DFT results

NpMoC₂ (Pnma, orthorhombic) | r2SCAN | Np 6d partial density of states at the Fermi level per eV per Np atom 0.12 | Np 5f partial density of states at the Fermi level per eV per Np atom 1.01 | Mo 4d partial density of states at the Fermi level per eV per Mo atom 0.41 | C 2p partial density of states at the Fermi level per eV per C atom 0.12
PbVOF₅ (Pbcm, orthorhombic) | r2SCAN | avg. Bader charge (Pb) 1.70 e | avg. Bader charge (V) 2.46 e | avg. Bader charge (O) -0.66 e | avg. Bader charge (F) -0.70 e
YNb3Fe8 (P3m1) | r2SCAN | avg. Bader charge (Y) 1.47 e | avg. Bader charge (Nb) 0.75 e | avg. Bader charge (Fe) -0.47 e
Y₂RhIrAl (Imm2, orthorhombic) | r2SCAN | cell volume per atom 20.1 Å³ per atom
HfZnIn2 (P4/mmm) | r2SCAN | C_abs/V of a small sphere in water (400–700 nm) 10 μm²/μm³ | C_abs/V of a small sphere in water (700–1350 nm) 5.5 μm²/μm³
Pd5AgP (P4/mmm) | TASK | N(E) within ~0.2 eV of E_F 0.380 states/eV per atom
Nb9Ni4Ge (I4/mcm) | r2SCAN | reflectance at 450 nm 60 % | reflectance at 550 nm 61 % | reflectance at 633 nm 63 % | reflectance at 650 nm 64 %
Ba₂Zn₃Si₄ (C2/m, monoclinic) | r2SCAN | avg. Bader charge (Ba) 1.20 e | avg. Bader charge (Zn) 0.11 e | avg. Bader charge (Si) -0.68 e
Y₃CuO₆ (P-1, triclinic), (1-10) face, O-terminated, with O and O beneath, from the bulk band edges | r2SCAN | surface ionization energy 6.30 eV
Y3Ru4Al12 (P63/mmc) | r2SCAN | Y 4d partial density of states at the Fermi level per eV per Y atom 0.60 | Ru 4d partial density of states at the Fermi level per eV per Ru atom 0.55 | Al 3p partial density of states at the Fermi level per eV per Al atom 0.23
YNiZnGe₂ (I-4m2, tetragonal) | r2SCAN | unsigned quadrupole coupling constant (QCC) of Ge 30.8 MHz | highest Ge NQR frequency 5.02 MHz
AcAl₂AmO₆ (P4₂/ncm, tetragonal) | r2SCAN | Am atomic magnetic moment μ(Am) 5.61 μB
Sr₂PdPt₄Ga₃ (P-4m2, tetragonal) | r2SCAN | Sr 4d partial density of states at the Fermi level per eV per Sr atom 0.37 | Pd 4d partial density of states at the Fermi level per eV per Pd atom 0.43 | Pt 5d partial density of states at the Fermi level per eV per Pt atom 0.22 | Ga 4s partial density of states at the Fermi level per eV per Ga atom 0.085 | Ga 4p partial density of states at the Fermi level per eV per Ga atom 0.42
Ga₃AlO₆ (R-3, rhombohedral) | r2SCAN | thermal expansion contribution to the band gap temperature coefficient at 300 K -0.26 meV/K | zero-point lattice expansion (ZPLE) contribution to the band gap ZPR -103 meV | band gap shift at 300 K due to zero-point and thermal lattice expansion -143 meV
Ru₂Al₃ (I4/mmm, tetragonal), under +3.38% shear between [100] and [001] | HSE06 | N(E) within ~0.2 eV of E_F 0.183 states/eV per atom | elastic strain energy 5.525 meV/atom | shear stress 4.045 GPa
RbSn₂Br₅ (I4/mcm, tetragonal), p-type carriers | HSE06 with spin–orbit coupling | Seebeck coefficient α for a doping density of 1e+18/cm³ at 900 K 773 μV/K | Seebeck coefficient α for a doping density of 1e+19/cm³ at 900 K 575 μV/K | Seebeck coefficient α for a doping density of 1e+20/cm³ at 900 K 377 μV/K | Seebeck coefficient α for a doping density of 1e+21/cm³ at 900 K 178 μV/K
Ba(ClO4)2 (Fddd) | r2SCAN | clamped-ion dielectric permittivity ε(∞) 2.53 | ε_0 − ε_∞ 5.29 | refractive index 1.59 | n_max − n_min 0.033 | normal-incidence reflectance below the band gap 0.052 | α_e 12.4 Å³ per formula unit
Y4Te3Se4 (C2/m), electrons | HSE06 with spin–orbit coupling | maximum PF/τ at 300 K 29 ×10¹⁰ W/(m K² s) | maximum PF/τ at 600 K 53 ×10¹⁰ W/(m K² s) | maximum PF/τ at 900 K 63 ×10¹⁰ W/(m K² s)
2H-AgCoO₂, missing silver atom, at the defect's most favorable μ limit | r²SCAN with HSE06 band edges | energy of formation for net charge 0 with the electron chemical potential at the VBM 0.94 eV | energy of formation for net charge -1 with the electron chemical potential at the VBM 2.26 eV
monoclinic NaNiO₂ | RPBE | bulk modulus B_0 91 GPa [expt.: bulk modulus 119.6 GPa (monoclinic Jahn-Teller distorted layered, 290 K, high-pressure neutron powder diffraction)]
Sr₅Ga₂P₆ (Pbam, orthorhombic) | r²SCAN+rVV10 | calculated E_g 0.32 eV
monoclinic Li₃VF₆ | r²SCAN+U | magnetization 0.23 T
WO2Cl2 (Pmc21) | r²SCAN+rVV10 (remark: has imaginary modes) | most negative vibrational frequency of the lattice -52 cm^-1 | maximum phonon frequency 1047 cm^-1
HfNi₂B₄ (Immm, orthorhombic) | r2SCAN | magnetization 0.068 T | electron spin polarisation at ε_F -6 %
Sc4Al3 (P6/mmm) | r2SCAN | magnetization 0.056 T | electron spin polarisation at ε_F -12 %
HgPaF₆ (Fm-3m, cubic) | r2SCAN | VB effective density of states at 300 K 4.6e+20 cm⁻³
Zn₀.₅Co₀.₅TiO₃ (R-3, rhombohedral), random solid solution | r²SCAN+U | energy of mixing 0.7 meV/atom | regular solution parameter Ω 0.014 eV per shared site | net spin magnetic moment per atom 0.00 μB per atom | mass density 5.07 g/cc | relative volume deviation from Vegard's law 0.0 %
NaCuF₅ (C2/c, monoclinic) | r2SCAN | energy separation to the next valence band of the same spin 0.13 eV
low-temperature Ru₂Ge₃, boron-on-germanium substitution, defect on 8d at 0.17, 0.07, 0.59, under the growth conditions where it forms most easily | r²SCAN with HSE06 band edges | energy of formation for net charge 0 with the electron chemical potential at the VBM 1.66 eV | energy of formation for net charge -1 with the electron chemical potential at the VBM 1.66 eV
Mn₃Rh₄Sn (I4/mmm, tetragonal) | r2SCAN | Im ε_inter at ħω = 0.5 eV 30 | Im ε_inter at ħω = 0.75 eV 24 | Im ε_inter at ħω = 1 eV 26 | Im ε_inter at ħω = 1.25 eV 27 | Im ε_inter at ħω = 1.5 eV 26 | Im ε_inter at ħω = 2 eV 19
Ru₂Rh₃ (C2/m, monoclinic) | r2SCAN | average volume of ruthenium atoms by Bader partitioning 13.5 Å3 | average volume of rhodium atoms by Bader partitioning 13.7 Å3
BaPdSnGe₂ (I4mm, tetragonal) | r2SCAN | Im ε_inter at ħω = 0.5 eV 56 | Im ε_inter at ħω = 0.75 eV 23 | Im ε_inter at ħω = 1 eV 23 | Im ε_inter at ħω = 1.25 eV 18 | Im ε_inter at ħω = 1.5 eV 16 | Im ε_inter at ħω = 2 eV 15